NbRhPdCu (I-4m2) was studied in r²SCAN, where its E_form equals -0.38 eV atom⁻¹.

the Hf6PtAlSb(12-30) surface (P-6) was studied in r²SCAN, where its γ_surf equals 2.00 J m⁻².

As measured, Rb(H2SeO3)(HSeO3) (P212121) has a = 5.899, b = 6.243, c = 17.909 Å (diffraction, on the paper's own axes). Rb(H2SeO3)(HSeO3) (P2_12_12_1) was studied in r²SCAN+D3, where its lattice parameter a equals 5.896 angstrom, its unit-cell edge length b equals 6.163 angstrom and its unit-cell parameter c equals 17.697 angstrom.

Within r²SCAN, Y4In (C2/m) is found to have a magnetic moment of 0.22 μB per atom.

Within r²SCAN, the HgBeSe2(110) surface (I-42d) (top layer Se, then HgBe) is found to have a γ_surf of 0.33 J m⁻².

Within r²SCAN, UPtAl (P-62m) is found to have a density of states at the Fermi level with spin-orbit coupling of 0.62 per eV per atom.

Fe3Rh (Immm) was studied in r²SCAN, where its ħω_p (intraband, unscreened) equals 5.76 eV, its lowest unscreened intraband plasma energy over electric-field directions equals 5.47 eV, its lowest bulk plasmon energy equals 8.79 eV, its localised surface plasmon Q factor (−ε_1/ε_2) for 633 nm light equals 0.06, its solar energy absorption of an opaque layer equals 38 % and its daylight transmission at 10 nm thickness equals 22 %.

Within r²SCAN with HSE06 band edges, oxygen-site chlorine (Cl_O) in ZrP2O7 (Pnnm) (8h site at (0.2, 0.93, 0.27)) (remark: The perfect crystal gains by a distortion that a defect or a carrier set off in another calculation, so it is probably unstable at 0 K, and these numbers are for the undistorted form) is found to have a (−1/+1) CTL above the VBM of 4.02 eV and a (−1/+1) CTL below the CBM of 2.05 eV.

NbMnSi (P-62m) was studied in r²SCAN, where its root-mean-square displacement of Nb along one axis at 298 K equals 0.057 angstrom, its root-mean-square displacement of Mn along one axis at 298 K equals 0.063 angstrom and its root-mean-square displacement of Si along one axis at 298 K equals 0.063 angstrom.

Within r²SCAN+rVV10, Tl2Zr(BO3)2 (R-3m) is found to have an E_above_hull of 0.0 meV atom⁻¹, a cohesive energy E_c of 6.15 eV atom⁻¹, a calculated density of 6.68 g/cc and a SOC-corrected formation energy of -2.447 eV atom⁻¹.

BaB2S4 (Cc) was studied in r²SCAN, where its electric field gradient (EFG) V_zz at barium nuclei equals -7.45 ×10²¹ V/m², its Ba quadrupolar asymmetry parameter η_Q equals 0.24, its unsigned quadrupole coupling constant (QCC) of Ba equals 42.5 MHz and its highest Ba NQR frequency equals 21.5 MHz.

Na3FeO4 (P2/c) was studied in r²SCAN, where its mean Fe spin moment together with the spin it induces in its surroundings equals 2.97 μ_B.

Ru2IrGa4 (I4/mmm) was studied in r²SCAN, where its mean interband ε″ (800–2500 nm) equals 21.

Within r²SCAN+SOC, CB electrons in β1-Cu3Al (Fm-3m) (remark: The undoped crystal's own electrons and holes change the coefficient by 10 μV/K or more up to 10²¹ per cm³ at 300 K, up to 10²¹ at 600 K and up to 10²¹ at 900 K, and the second set's often at heavier doping and lower temperature too. Those values hang on the overlap, and on giving electrons and holes the same relaxation time. r2SCAN can close a real gap) is found to have a S (600 K, doping 1e+18 cm⁻³) of 0 μV K⁻¹, a S (600 K, doping 1e+19 cm⁻³) of 0 μV K⁻¹, a S (600 K, doping 1e+20 cm⁻³) of 0 μV K⁻¹ and a S (600 K, doping 1e+21 cm⁻³) of 0 μV K⁻¹.

the CuSn2Sb3(110) surface (Cc) (top layer Sb, then Cu) was studied in r²SCAN+rVV10, where its work function φ equals 4.84 eV.

Within r²SCAN, Mn4CoAl5 (P4/mmm) (-0.5% (001) biaxial strain) is found to have a lattice strain perpendicular to the (001) planes of 0.683 %.

Within PET-OMAD-S (machine-learned potential), Ru2ZnAl3 (Cmmm) is found to have a min. optical phonon freq. at Γ (imag. as negative) of 97.61 1/cm.

Within r²SCAN+U, Li3Mn2(HP2O7)(P2O7) (P1) is found to have an atomic volume of 11.6 Å^3/atom.

KInSe2 (C2/c) was studied in revPBE+D3 (remark: it relaxed far from the starting structure), where its E_form equals -0.89 eV atom⁻¹.

Within r²SCAN+rVV10 with HSE06 band edges, the tetragonal HfO2(100)/CaSb2O6(10-12) interface is found to have a hole barrier from the film into the substrate of 0.631 eV and an electron barrier from the substrate into the film of 2.13 eV.

Within r²SCAN+rVV10 with HSE06 band edges, P63mc MgTe(10-10) on Pnma MgB4(100) is found to have a hole barrier from the film into the substrate of -1.49 eV and an electron barrier from the substrate into the film of 0.947 eV.

Within r²SCAN+U+rVV10, LiTlMoBr6 (P-3) is found to have a splitting between the top valence band and the next same-spin band of 0.16 eV.

CdIrAsO6 (P-31c) was studied in r²SCAN, where its electric field gradient (EFG) V_zz at cadmium nuclei equals -2.89 ×10²¹ V/m², its Cd quadrupolar asymmetry parameter η_Q equals 0.00, its electric field gradient (EFG) V_zz at arsenic nuclei equals 3.13 ×10²¹ V/m², its As quadrupolar asymmetry parameter η_Q equals 0.00, its unsigned quadrupole coupling constant (QCC) of As equals 23.5 MHz and its highest As NQR frequency equals 11.8 MHz.

Within r²SCAN+rVV10, Nb4O5(100) on a GaAs(110) substrate is found to have a shortest nearest-neighbor distance across the interface of 1.91 angstrom and an interface dipole potential of -0.90 eV.

Ni(UO2)2(AsO4)2·12H2O (P-1) was studied in r²SCAN+U+rVV10, where its bulk modulus K equals 28 GPa.

Within r²SCAN+rVV10 with HSE06 band edges, the ZnGeAs2(100)/ZnSnP2(100) interface, coincidence cell 2 (remark: not checked against measurements) is found to have a hole barrier from the film into the substrate of 0.47 eV and an electron barrier from the substrate into the film of -0.23 eV.

CaLaO(BO3) (Pnma) was studied in r²SCAN, where its electron effective mass along the b axis equals 0.45 m₀, its electron effective mass along c equals 0.76 m₀ and its electron effective mass along the a axis equals 0.91 m₀.

Mg6AgIn5 (Cmmm) was studied in r²SCAN, where its bulk modulus K equals 51 GPa.

Within r²SCAN, B2 TaMo is found to have a calculated density of 13.83 g/cc, a ΔE vs. competing phases of -8 meV atom⁻¹, a cohesive energy E_c of 6.99 eV atom⁻¹ and a density of states at the Fermi level of 0.57 per eV per atom.

Ce2SbON (I-4m2) was studied in r²SCAN, where its dE_g/dP equals 13.7 meV/GPa, its theoretical volume deformation potential of the band gap a_V equals -1.08 eV, its theoretical rate of change of the minimum vertical gap with the natural logarithm of volume equals -1.08 eV and its incompressibility K equals 79.2 GPa.

Within SCAN, Rb2Li2TeSe (Imma) (remark: doubtful: it includes the strain energy of another functional's geometry) is found to have an enthalpy of mixing ΔH_mix from the P4/nmm end members RbLiTe and RbLiSe of 12.45 meV atom⁻¹.

Within r²SCAN+U, Sr7Mn4O15 (P2_1/c) (absolute temperature 600 K) is found to have a cubic anharmonic force as a percentage of the harmonic force at classical thermal displacements of 20, a four-phonon share of heat-carrying phonon scattering in per cent of 18 and a percentage contribution of tunneling to thermal conductivity of 58.